Computed values

| formula | symmetry | functional | mean atomic volume [Å3/atom] | experiment |
|---|---|---|---|---|
| Th₄C₃As | R3̄m | GGA-PBEsol | 20.5 | - |
| Au₂InSnSb₂ | R3m | PET-OMat-S (machine-learned potential) | 26.3 | - |
| La₂Ag₂O₂TeS | P4mm | r2SCAN meta-GGA | 20.6 | - |
| Pa₂O₅ | R3̄m | HSE06 hybrid DFT | 13.4 | - |
| InGe₃N₅ | P2₁/c | r2SCAN meta-GGA | 13.4 | - |
| AuAg | I4₁/amd | GGA-PBEsol | 16.8 | - |
| YZrAg6 | Pmm2 | r2SCAN meta-GGA | 19.2 | - |
| AgAuF₄ | Fddd | r2SCAN meta-GGA | 15.0 | AgAuF4 (I4/mcm): volume 15.12 Å³/atom (diffraction) |